Crystal & Space group & Theory & ΔEf [eV/atom] & measured \\
\hline
Sc4Al4O11 & P1, no. 1 & r2SCAN & -3.39 & - \\
Sr3Pd7Cu2 & R-3m, no. 166 & r2SCAN & -0.53 & - \\
HfNi5B2 & Immm & r2SCAN & -0.46 & - \\
Y7O6F9 & Aem2 & r2SCAN & -4.24 & - \\
SrPt2Zn3 & P6/mmm, no. 191 & r2SCAN & -0.67 & - \\
LaAgSSe & R-3m, no. 166 & MACE-MPA-0 (machine-learned potential) & -1.39 & - \\
LaNbN2 & Pnma & r2SCAN & -1.45 & - \\
K8CaPo6 & I-42m, no. 121 & r²SCAN+rVV10 & -1.10 & - \\
NbFeSi & Pnma & r²SCAN+rVV10 & -0.58 & - \\
orthorhombic EuF3 & - & r²SCAN+D4 & -4.03 & formation enthalpy = -1584 kJ/mol \\
MnTiNbSe4 & P1, no. 1 & r2SCAN & -1.09 & - \\
AuBe5-type ZrNi5 & F-43m & revPBE & -0.32 & formation enthalpy = -209.9 kJ/mol (powder, calorimetry) \\